Simulation summary

In the lab, Zn2SiO4 (willemite, R-3) shows a band gap of 5.4 eV. According to PBE, zinc silicate phase II has a calculated least direct gap of 2.75 eV.
At the HSE06 level, CdZnOF2 (R3m) shows a calculated least direct gap of 1.27 eV.
At the HSE06 level, F6HfPb (Cmme) shows a calculated least direct gap of 6.71 eV.
At the r2SCAN level, Ba2UO5 (C2/c) shows a calculated least direct gap of 2.43 eV.
As measured, CdSiAs2 (I-42d) has a band gap of 1.6 eV. According to HSE06, cadmium silicon arsenide (C222) has a calculated least direct gap of 1.08 eV.
According to r²SCAN+rVV10, Fe2VS4 (Cc) has a calculated least direct gap of 0.26 eV.
At the HSE06 level, In2Se2S (Cc) shows a calculated least direct gap of 1.94 eV.
At the HSE06 level, As2STe2 (C2) shows a calculated least direct gap of 0.54 eV.
According to r2SCAN, cesium lanthanum double tungstate (P-3m1) has a calculated least direct gap of 5.27 eV.
At the HSE06 level, AlF6In (P21/c) shows a calculated least direct gap of 7.77 eV.
According to r²SCAN+D4, IrC2O2Cl3 (C2/m) has a calculated least direct gap of 2.18 eV.
According to HSE06, LaLuSe3 (Cmcm) has a calculated least direct gap of 1.68 eV.
At the HSE06 level, BaH2 (P63/mmc) shows a calculated least direct gap of 3.73 eV.
According to r²SCAN+rVV10, Au2NaRbTe2 (Pmma) has a calculated least direct gap of 0.41 eV.
In the lab, BPO4 (I-4) shows a density of 2.81 g/cm³. At the HSE06 level, boron phosphate (Cc) shows a calculated least direct gap of 9.15 eV, a density of 2.71 g/cm³ and an energy above competing phases of 7 meV/atom.
According to HSE06, AlF6LiRb2 (Fm-3m) has a calculated least direct gap of 9.95 eV.